{"compound": "Tl2FePd3S6", "space_group": "P-3m1, #164", "method": "r²SCAN", "density [g/cm³]": 6.37, "energy above competing phases [meV/atom]": 31, "cohesive energy [eV/atom]": 3.71}
{"compound": "NiTe", "space_group": "P63/mmc, #194", "system": "on the lattice of PdTe", "method": "GGA-PBEsol", "lowest optical phonon at the zone centre (negative if imaginary) [cm⁻¹]": 44.13}
{"compound": "Pb2CdTe3", "space_group": "P-3m1", "method": "WC", "lowest optical phonon at the zone centre (negative if imaginary) [cm⁻¹]": 51.02}
{"compound": "Li2RhIn", "space_group": "F-43m, #216", "method": "r²SCAN", "mean ε2 of the transitions between bands from 800 to 2500 nm": 28.8, "mean absorption of a small sphere in water from 700 to 1350 nm [μm² per μm³]": 4.7, "mean absorption of a small sphere in water from 400 to 700 nm [μm² per μm³]": 27.7}
{"compound": "AuCuSn2 (10-10)", "space_group": "P-3m1, #164", "system": "14.7 Å film", "method": "optB88-vdW", "remark": "doubtful", "density of states within about 0.2 eV of the Fermi level [states/eV per atom]": 0.390}
{"compound": "vacancy-ordered double perovskite Cs2PtCl6", "expt.": "highest zone-centre phonon 338.9 cm⁻¹ (low-temperature Raman)", "method": "GGA-PBEsol", "remark": "without LO-TO splitting", "top optical phonon [cm-1]": 334}
{"compound": "YGaN2", "space_group": "P-4m2", "method": "GGA-PBE", "volume [Å³/atom]": 14.9}
{"compound": "BiAlO3", "space_group": "R-3", "method": "r²SCAN+rVV10", "energy of formation [eV/atom]": -2.31}
{"compound": "SrAl2S4", "space_group": "Cccm", "method": "GGA-PBE", "density [g/cm³]": 2.66, "energy above competing phases [meV/atom]": 7, "cohesive energy [eV/atom]": 4.43}
{"compound": "CaLaO(BO3)", "space_group": "P-62m", "method": "r²SCAN", "energy of formation [eV/atom]": -3.25}
{"compound": "CsUF6", "space_group": "R-3, #148", "expt.": "volume 19.58 Å³/atom (diffraction)", "method": "r²SCAN", "volume [Å³/atom]": 19.2}
{"compound": "HfPtBi", "space_group": "F-43m, #216", "method": "GGA-PBE", "volume [Å³/atom]": 23.8}
{"compound": "Ca3Ga4MoO12", "space_group": "Ia-3", "system": "gap: HSE06, wavelength: 589, thickness: 500", "method": "r²SCAN with independent particles and HSE06's gap, at 589 nm", "refractive index at 589 nm, if that lies below the direct gap": 2.15, "birefringence at 589 nm, if that lies below the direct gap": 0.000}
{"compound": "alpha-SnO", "expt.": "smallest direct gap 2.5 eV", "method": "HSE", "calculated least direct gap [eV]": 2.58}
{"compound": "NaZrIn2", "space_group": "P4/mmm, #123", "method": "GGA-PBE", "density [g/cm³]": 5.89, "energy above competing phases [meV/atom]": 72, "cohesive energy [eV/atom]": 3.14, "states at Fermi level [per eV per atom]": 0.69}
{"compound": "KSnAs", "space_group": "P63mc, #186", "method": "r²SCAN", "energy of formation [eV/atom]": -0.50}
{"compound": "ZnNiCo3O8", "space_group": "R3m, #160", "system": "element: Li", "method": "the filling of voids (a learned potential's choice of filling)", "Li atoms taken up per formula unit": 1}
{"compound": "Ca2ZnN2", "space_group": "I4/mmm, #139", "system": "at 16 GPa", "method": "PET-OMAD-S (machine-learned potential)", "lowest optical phonon at the zone centre (negative if imaginary) [cm⁻¹]": 151.7, "mean lattice thermal conductivity at 300 K [W/(m K)]": 17.93, "lattice thermal conductivity across the c axis at 300 K [W/(m K)]": 18.58, "lattice thermal conductivity along the c axis at 300 K [W/(m K)]": 16.65, "mean lattice thermal conductivity at 300 K with a single isotope of each element [W/(m K)]": 19.06}
{"compound": "CaCo3B2", "space_group": "P6/mmm, #191", "method": "GGA-PBE", "density [g/cm³]": 6.11, "energy above competing phases [meV/atom]": 20, "cohesive energy [eV/atom]": 5.22, "states at Fermi level [per eV per atom]": 0.33}
{"compound": "rock-salt BaTe", "method": "B3PW91", "calculated band gap [eV]": 2.40}
{"compound": "ScRh3Tl2", "space_group": "P-3m1, #164", "method": "r²SCAN", "density [g/cm³]": 12.37, "cohesive energy [eV/atom]": 4.49, "states at Fermi level [per eV per atom]": 0.49}
{"compound": "LaCuTeSe", "space_group": "P21/m", "method": "r²SCAN with spin-orbit coupling", "spin splitting at the valence edge in r2SCAN [meV]": 0.000, "Rashba coefficient of the valence edge in r2SCAN [eV Å]": 0.00, "spin splitting at the conduction edge in r2SCAN [meV]": 0.000, "Rashba coefficient of the conduction edge in r2SCAN [eV Å]": 0.00, "valley splitting of the valence edge in r2SCAN [meV]": 0.000}
{"compound": "Ag2ScInF12", "space_group": "P-1, #2", "method": "r²SCAN+rVV10", "energy of formation [eV/atom]": -2.35}
{"compound": "rhombohedral LaGaO3", "method": "r²SCAN", "electronic permittivity": 4.65, "lowest optical vibration at Γ [cm⁻¹]": 37, "highest vibration at Γ, with the longitudinal shift [cm⁻¹]": 719}
{"compound": "HgPtSeS", "space_group": "Cm, #8", "method": "HSE", "net moment [μB/atom]": 0.00}
{"compound": "ZnPtF6", "space_group": "R-3, #148", "method": "HSE06@PBE", "calculated band gap [eV]": 4.34}
{"compound": "BaPbO2", "space_group": "Cc, #9", "method": "HSE", "calculated least direct gap [eV]": 2.89}
{"compound": "NaCu2NbS4", "space_group": "Ama2, #40", "method": "GGA-PBE", "density [g/cm³]": 3.09, "energy above competing phases [meV/atom]": 20, "cohesive energy [eV/atom]": 4.19}
{"compound": "B2 WMo", "space_group": "Pm-3m", "method": "EAM (force field)", "volume [Å³/atom]": 15.9}
{"compound": "Li5OBr3", "space_group": "Immm, #71", "method": "r²SCAN", "volume [Å³/atom]": 16.5}
{"compound": "MgAl2Se4", "space_group": "P-3m1, #164", "method": "HSEsol", "calculated least direct gap [eV]": 0.50, "density [g/cm³]": 4.05}
{"compound": "SrZnIn", "space_group": "P63/mmc, #194", "method": "r²SCAN", "share of sunlight that a flat surface absorbs [%]": 38, "plasmonic quality −ε1/ε2 at 250 nm": 0.54, "reflectance at 250 nm [%]": 45, "transmittance of daylight through a film 10 nm thick [%]": 44, "contrast of the reflectance between polarisations at 250 nm [points]": 31}